Task: give the experimental result for Cs2PbCl6 (Fm-3m, Z = 4, diffraction).
Answer: cell volume V 1130 Å³, or 31.39 Å³ per atom

Task: give the experimental result for AgInSe2 (chalcopyrite, I-42d, Z = 4, 298 K).
Answer: cell volume V 434.3 Å³, or 27.14 Å³ per atom

Task: give the experimental result for Ag2NiAlF7 (Imma, 44 atoms per cell, powder).
Answer: cell volume V 552.9 Å³, or 12.57 Å³ per atom

Q: What cell volume V has been measured for BaTiO3 (tetragonal perovskite, P4mm, Z = 1, 298 K)?
A: 64.41 Å³, or 12.88 Å³ per atom.

Task: give the experimental result for Ti (hcp alpha, P63/mmc, 2 atoms per cell, 298 K, XRD).
Answer: cell volume V 35.4 Å³, or 17.70 Å³ per atom

Task: give the experimental result for PrAlGe (I41md, 12 atoms per cell, diffraction).
Answer: cell volume V 264.9 Å³, or 22.07 Å³ per atom

Task: give the experimental result for C6H11AlCl2O (P-1, 42 atoms per cell, 120 K, diffraction).
Answer: cell volume V 441.8 Å³, or 10.52 Å³ per atom

Task: give the experimental result for Ti3Au (A15, Pm-3n, 8 atoms per cell, X-ray diffraction).
Answer: cell volume V 132.3 Å³, or 16.54 Å³ per atom

Q: What cell volume V has been measured for Cu3Sn (Pmmn, Z = 2, diffraction)?
A: 112.4 Å³, or 14.05 Å³ per atom.

Q: What cell volume V has been measured for AuI (P42/ncm, 8 atoms per cell, diffraction)?
A: 259.8 Å³, or 32.48 Å³ per atom.

Task: give the experimental result for CrH6C6S2N4 (P212121, 76 atoms per cell, 295 K, diffraction).
Answer: cell volume V 1057 Å³, or 13.91 Å³ per atom

Q: What cell volume V has been measured for KPrS2 (R-3m, hexagonal axes, 12 atoms per cell, 302 K, diffraction)?
A: 333.2 Å³, or 27.77 Å³ per atom.

Q: What cell volume V has been measured for Ba2MgReO6 (Fm-3m, 40 atoms per cell, 295 K)?
A: 527.6 Å³, or 13.19 Å³ per atom.

Q: What cell volume V has been measured for Pt3Sn (L1_2, Pm-3m, 4 atoms per cell)?
A: 64 Å³, or 16.00 Å³ per atom.

Task: give the experimental result for C (graphite, P63/mmc, 4 atoms per cell, undoped, well-annealed natural graphite).
Answer: cell volume V 35.2 Å³, or 8.80 Å³ per atom

Q: What cell volume V has been measured for YMnO3 (hexagonal, P63cm, 30 atoms per cell, 300 K, neutron powder diffraction)?
A: 372.1 Å³, or 12.40 Å³ per atom.

Q: What cell volume V has been measured for Te2MoO7 (P21/c, Z = 4, diffraction)?
A: 586.1 Å³, or 14.65 Å³ per atom.

Q: What cell volume V has been measured for Mn2TiO4 (β, cubic spinel, Fd-3m, 56 atoms per cell)?
A: 654 Å³, or 11.68 Å³ per atom.

Task: give the experimental result for Li3Nd2B3O9 (P21/c, Z = 4, diffraction).
Answer: cell volume V 699.4 Å³, or 10.29 Å³ per atom

Task: give the experimental result for Ba2Pb (Pnma, 12 atoms per cell, diffraction).
Answer: cell volume V 522.8 Å³, or 43.56 Å³ per atom

Q: What cell volume V has been measured for PrH2 (Fm-3m, Z = 4, diffraction)?
A: 165.6 Å³, or 13.80 Å³ per atom.

Task: give the experimental result for MnWO4 (P2/c, Z = 2, diffraction).
Answer: cell volume V 138.4 Å³, or 11.53 Å³ per atom

Q: What cell volume V has been measured for K3LuSi2O7 (P63/mmc, Z = 2, diffraction)?
A: 392.4 Å³, or 15.09 Å³ per atom.

Q: What cell volume V has been measured for La5AgPb3 (P63/mcm, Z = 2, powder X-ray diffraction)?
A: 569.9 Å³, or 31.66 Å³ per atom.